Calculated properties

r²SCAN+rVV10 predicts that cubic Na3Sb has a maximum phonon frequency of 212 cm^-1, an ωLO,max at Γ of 180 cm^-1, an average phonon frequency of 122 cm^-1, a Debye temperature θD from the average phonon frequency of 234 K, a maximum phonon gap width Δω_max of 0 cm^-1 and an E_ZPE of 22.7 meV atom⁻¹.
r2SCAN gives SrGe2O5 (#2) a maximum phonon frequency of 865 cm^-1, an average phonon frequency of 386 cm^-1, a Debye temperature θD from the average phonon frequency of 741 K, a maximum phonon gap width Δω_max of 51 cm^-1, an E_ZPE of 71.8 meV atom⁻¹ and a cv at 298 K of 0.471 J/g·K.
r2SCAN predicts that strontium iridium boride (SrIr2B2) (#70) has a maximum phonon frequency of 796 cm^-1, an average phonon frequency of 298 cm^-1, a Debye temperature θD from the average phonon frequency of 572 K, a maximum phonon gap width Δω_max of 141 cm^-1, an E_ZPE of 55.4 meV atom⁻¹ and a cv at 298 K of 0.205 J/g·K.
r2SCAN gives Ba2Cu(PO4)2 (#12) a maximum phonon frequency of 1155 cm^-1, an ωLO,max at Γ of 1148 cm^-1, an average phonon frequency of 430 cm^-1, a Debye temperature θD from the average phonon frequency of 825 K, a maximum phonon gap width Δω_max of 287 cm^-1 and an E_ZPE of 80.0 meV atom⁻¹.
r2SCAN gives Sr2BN2I (#11) a maximum phonon frequency of 1773 cm^-1, an ωLO,max at Γ of 1773 cm^-1, an average phonon frequency of 349 cm^-1, a Debye temperature θD from the average phonon frequency of 669 K, a maximum phonon gap width Δω_max of 635 cm^-1 and an E_ZPE of 64.9 meV atom⁻¹.
r²SCAN+U gives Zn2Mn2Nb2O9 (P-3c1) a maximum phonon frequency of 784 cm^-1, an average phonon frequency of 332 cm^-1, a Debye temperature θD from the average phonon frequency of 638 K, a maximum phonon gap width Δω_max of 0 cm^-1, an E_ZPE of 61.8 meV atom⁻¹ and a cv at 298 K of 0.517 J/g·K.
r²SCAN+rVV10 predicts that CdSnAsP (#24) has a maximum phonon frequency of 336 cm^-1, an ωLO,max at Γ of 336 cm^-1, an average phonon frequency of 171 cm^-1, a Debye temperature θD from the average phonon frequency of 329 K, a maximum phonon gap width Δω_max of 20 cm^-1 and an E_ZPE of 31.9 meV atom⁻¹.
r²SCAN+rVV10 gives potassium magnesium bromide (K6MgBr8) (#225) a maximum phonon frequency of 232 cm^-1, an ωLO,max at Γ of 232 cm^-1, an average phonon frequency of 105 cm^-1, a Debye temperature θD from the average phonon frequency of 201 K, a maximum phonon gap width Δω_max of 40 cm^-1 and an E_ZPE of 19.5 meV atom⁻¹.
r2SCAN predicts that AgAlSiO4 (#82) has a maximum phonon frequency of 1069 cm^-1, an ωLO,max at Γ of 1069 cm^-1, an average phonon frequency of 453 cm^-1, a Debye temperature θD from the average phonon frequency of 868 K, a maximum phonon gap width Δω_max of 238 cm^-1 and an E_ZPE of 84.2 meV atom⁻¹.
r²SCAN+U gives Sr5Cr3O12F (P21) a maximum phonon frequency of 904 cm^-1, an ωLO,max at Γ of 904 cm^-1, an average phonon frequency of 328 cm^-1, a Debye temperature θD from the average phonon frequency of 630 K, a maximum phonon gap width Δω_max of 337 cm^-1 and an E_ZPE of 61.0 meV atom⁻¹.
r2SCAN gives SrLaON (#51) a maximum phonon frequency of 558 cm^-1, an ωLO,max at Γ of 558 cm^-1, an average phonon frequency of 230 cm^-1, a Debye temperature θD from the average phonon frequency of 441 K, a maximum phonon gap width Δω_max of 0 cm^-1 and an E_ZPE of 42.8 meV atom⁻¹.
r2SCAN gives Zn4B6O13 (#217) a maximum phonon frequency of 1183 cm^-1, an ωLO,max at Γ of 1180 cm^-1, an average phonon frequency of 590 cm^-1, a Debye temperature θD from the average phonon frequency of 1131 K, a maximum phonon gap width Δω_max of 0 cm^-1 and an E_ZPE of 109.6 meV atom⁻¹.
r2SCAN predicts that Y2Co3Al9 intermetallic (#63) has a maximum phonon frequency of 403 cm^-1, an average phonon frequency of 249 cm^-1, a Debye temperature θD from the average phonon frequency of 477 K, a maximum phonon gap width Δω_max of 0 cm^-1, an E_ZPE of 46.3 meV atom⁻¹ and a cv at 298 K of 0.514 J/g·K.
r²SCAN+rVV10 gives Te (R-3) a maximum phonon frequency of 160 cm^-1, an average phonon frequency of 87 cm^-1, a Debye temperature θD from the average phonon frequency of 168 K, a maximum phonon gap width Δω_max of 9 cm^-1, an E_ZPE of 16.3 meV atom⁻¹ and a cv at 298 K of 0.192 J/g·K. When Te (P3121) is measured, the Debye temperature is 153 K (low temperature limit).
r²SCAN+U predicts that Ba3Fe2PtO9 (P63mc) (remark: may be too low, without LO-TO splitting) has a maximum phonon frequency of 684 cm^-1.
r²SCAN+U gives Mo(PO4)F (#12) a maximum phonon frequency of 1232 cm^-1, an ωLO,max at Γ of 1230 cm^-1, an average phonon frequency of 467 cm^-1, a Debye temperature θD from the average phonon frequency of 895 K, a maximum phonon gap width Δω_max of 284 cm^-1 and an E_ZPE of 86.8 meV atom⁻¹.
r2SCAN gives wurtzite-stannite Cu2ZnGeS4 (Pmn21) a maximum phonon frequency of 400 cm^-1, an ωLO,max at Γ of 397 cm^-1, an average phonon frequency of 213 cm^-1, a Debye temperature θD from the average phonon frequency of 408 K, a maximum phonon gap width Δω_max of 62 cm^-1 and an E_ZPE of 39.5 meV atom⁻¹. Experiment gives Cu2ZnGeS4 (I-42m) a Debye temperature of 340 K (polycrystal, from elastic constants, from ultrasonic pulse-echo speeds of sound).
r2SCAN gives cesium copper fluoride (Cs2CuF4) (#64) a maximum phonon frequency of 481 cm^-1, an ωLO,max at Γ of 481 cm^-1, an average phonon frequency of 187 cm^-1, a Debye temperature θD from the average phonon frequency of 358 K, a maximum phonon gap width Δω_max of 92 cm^-1 and an E_ZPE of 34.7 meV atom⁻¹.
r2SCAN predicts that Ag2BiO3 (Pnn2) has a maximum phonon frequency of 520 cm^-1, an ωLO,max at Γ of 516 cm^-1, an average phonon frequency of 225 cm^-1, a Debye temperature θD from the average phonon frequency of 432 K, a maximum phonon gap width Δω_max of 49 cm^-1 and an E_ZPE of 41.8 meV atom⁻¹.
r2SCAN gives PdRhO2 (R-3m) (remark: may be too low, without LO-TO splitting) a maximum phonon frequency of 677 cm^-1.
r²SCAN+U gives MnTi(PO4)2 (#11) a maximum phonon frequency of 1297 cm^-1, an ωLO,max at Γ of 1296 cm^-1, an average phonon frequency of 491 cm^-1, a Debye temperature θD from the average phonon frequency of 943 K, a maximum phonon gap width Δω_max of 194 cm^-1 and an E_ZPE of 91.4 meV atom⁻¹.
r2SCAN predicts that omega-phase Ti has a maximum phonon frequency of 308 cm^-1, an average phonon frequency of 192 cm^-1, a Debye temperature θD from the average phonon frequency of 369 K, a maximum phonon gap width Δω_max of 0 cm^-1, an E_ZPE of 35.7 meV atom⁻¹ and a cv at 298 K of 0.483 J/g·K. When Ti (phase not stated) is measured, the Debye temperature is 420 K (low temperature limit).
r2SCAN predicts that Li2PdF6 (P42/mnm) has a maximum phonon frequency of 654 cm^-1, an ωLO,max at Γ of 654 cm^-1, an average phonon frequency of 322 cm^-1, a Debye temperature θD from the average phonon frequency of 619 K, a maximum phonon gap width Δω_max of 45 cm^-1 and an E_ZPE of 60.0 meV atom⁻¹.
r²SCAN+rVV10 gives Eu3As2S8 (R-3c) (remark: may be too low, without LO-TO splitting) a maximum phonon frequency of 415 cm^-1.